First-principles data

r²SCAN+U run on NiIrO4 (space group I41md) finished: plasma energy ħω_p = 1.96 eV, rms Fermi velocity ⟨v_F²⟩^(1/2) = 1.97 ×10⁵ m/s, ρλ = 27.1 ×10⁻¹⁶ Ω m², lowest Drude plasma frequency = 1.53 eV, ω_p,max = 2.14 eV, ρ_0λ along the best axis = 23.0 ×10⁻¹⁶ Ω m²
r2SCAN run on Er5Mg24 intermetallic (space group No. 217) finished: plasma energy ħω_p = 2.78 eV, rms Fermi velocity ⟨v_F²⟩^(1/2) = 3.31 ×10⁵ m/s, ρλ = 24.7 ×10⁻¹⁶ Ω m²
r²SCAN+rVV10 run on tantalum iridium sulfide (Ta2IrS6) (space group No. 12) finished: plasma energy ħω_p = 2.29 eV, rms Fermi velocity ⟨v_F²⟩^(1/2) = 5.27 ×10⁵ m/s, ρλ = 49.5 ×10⁻¹⁶ Ω m², lowest Drude plasma frequency = 0.30 eV, ω_p,max = 3.92 eV, ρ_0λ along the best axis = 16.9 ×10⁻¹⁶ Ω m²
r2SCAN run on neodymium iridium boride (NdIr2B2) (space group No. 70) finished: plasma energy ħω_p = 3.89 eV, rms Fermi velocity ⟨v_F²⟩^(1/2) = 4.56 ×10⁵ m/s, ρλ = 16.2 ×10⁻¹⁶ Ω m², lowest Drude plasma frequency = 3.25 eV, ω_p,max = 4.79 eV, ρ_0λ along the best axis = 11.3 ×10⁻¹⁶ Ω m²
r2SCAN run on Zr4BiSbP2 (space group No. 187) finished: plasma energy ħω_p = 2.37 eV, rms Fermi velocity ⟨v_F²⟩^(1/2) = 4.27 ×10⁵ m/s, ρλ = 42.0 ×10⁻¹⁶ Ω m², lowest Drude plasma frequency = 2.09 eV, ω_p,max = 2.50 eV, ρ_0λ along the best axis = 36.7 ×10⁻¹⁶ Ω m²
r2SCAN run on Ba2IrCu intermetallic (space group No. 38) finished: plasma energy ħω_p = 1.60 eV, rms Fermi velocity ⟨v_F²⟩^(1/2) = 3.82 ×10⁵ m/s, ρλ = 81.1 ×10⁻¹⁶ Ω m², lowest Drude plasma frequency = 1.06 eV, ω_p,max = 2.24 eV, ρ_0λ along the best axis = 45.4 ×10⁻¹⁶ Ω m²
r2SCAN run on palladium tin germanide (Pd2SnGe) (space group No. 31) finished: plasma energy ħω_p = 4.84 eV, rms Fermi velocity ⟨v_F²⟩^(1/2) = 8.03 ×10⁵ m/s, ρλ = 17.6 ×10⁻¹⁶ Ω m², lowest Drude plasma frequency = 4.51 eV, ω_p,max = 5.29 eV, ρ_0λ along the best axis = 14.9 ×10⁻¹⁶ Ω m²
r2SCAN run on B20 NiSi (space group P213) finished: plasma energy ħω_p = 2.88 eV, rms Fermi velocity ⟨v_F²⟩^(1/2) = 3.52 ×10⁵ m/s, ρλ = 21.8 ×10⁻¹⁶ Ω m²; vs measured: NiSi (Pnma): plasma energy 3.8 eV (Drude fit to optical constants)